Task: estimate the AM05 result for zinc-blende gallium(III) phosphide (space group F-43m).
Answer: atomic volume 20.1 A^3/atom
As measured, GaP (F-43m) has a volume of 20.24 Å³/atom (diffraction).